Simulation summary

With DFT (PBEsol), we obtain for rock-salt HfN (remark: without LO-TO splitting) a highest phonon wavenumber at q = 0 (without LO–TO splitting) of 511 cm^-1.
Calculations on ZrNbC in R3m with DFT (PBEsol) (remark: without LO-TO splitting) yield a highest phonon wavenumber at q = 0 (without LO–TO splitting) of 623 cm^-1.
Calculations on BeZnSeTe in P3m1 with DFT-LDA (remark: without LO-TO splitting) yield a highest phonon wavenumber at q = 0 (without LO–TO splitting) of 523 cm^-1.
With PET-OMAD-S (machine-learned potential), we obtain for CdZn₂S₃ in I-4m2 (remark: without LO-TO splitting) a highest phonon wavenumber at q = 0 (without LO–TO splitting) of 314 cm^-1.
Calculations on D022 TaAl3 in I4/mmm (-3.6% biaxial strain in the (110) plane, other dimensions held) with DFT (PBEsol) (remark: without LO-TO splitting) yield a highest phonon wavenumber at q = 0 (without LO–TO splitting) of 427 cm^-1.
With r2SCAN meta-GGA, we obtain for half-Heusler YPtSb (remark: without LO-TO splitting) a highest phonon wavenumber at q = 0 (without LO–TO splitting) of 184 cm^-1.
Calculations on LiAuSn in P63/mmc with DFT (PBEsol) (remark: without LO-TO splitting) yield a highest phonon wavenumber at q = 0 (without LO–TO splitting) of 311 cm^-1.
With PET-OMat-S (machine-learned potential), we obtain for TiWMoNi in F-43m (remark: without LO-TO splitting) a highest phonon wavenumber at q = 0 (without LO–TO splitting) of 248 cm^-1.
Calculations on cubic CdTe (+0.5% biaxial strain in the (001) plane) with DFT (PBEsol) (remark: without LO-TO splitting) yield a highest phonon wavenumber at q = 0 (without LO–TO splitting) of 141 cm^-1. Experimentally, unstrained CdTe (F-43m) has a highest zone-centre phonon of 141 cm⁻¹ (Raman scattering).
With PET-OMAD-S (machine-learned potential), we obtain for HgCdSTe in P3m1 (remark: without LO-TO splitting) a highest phonon wavenumber at q = 0 (without LO–TO splitting) of 237 cm^-1.
With MACE-MPA-0 (machine-learned potential), we obtain for HfP2S6 in Fdd2 (remark: without LO-TO splitting) a highest phonon wavenumber at q = 0 (without LO–TO splitting) of 593 cm^-1.
With SevenNet-l3i5 (machine-learned potential), we obtain for NaAu2Sb in Fm-3m (remark: without LO-TO splitting) a highest phonon wavenumber at q = 0 (without LO–TO splitting) of 172 cm^-1.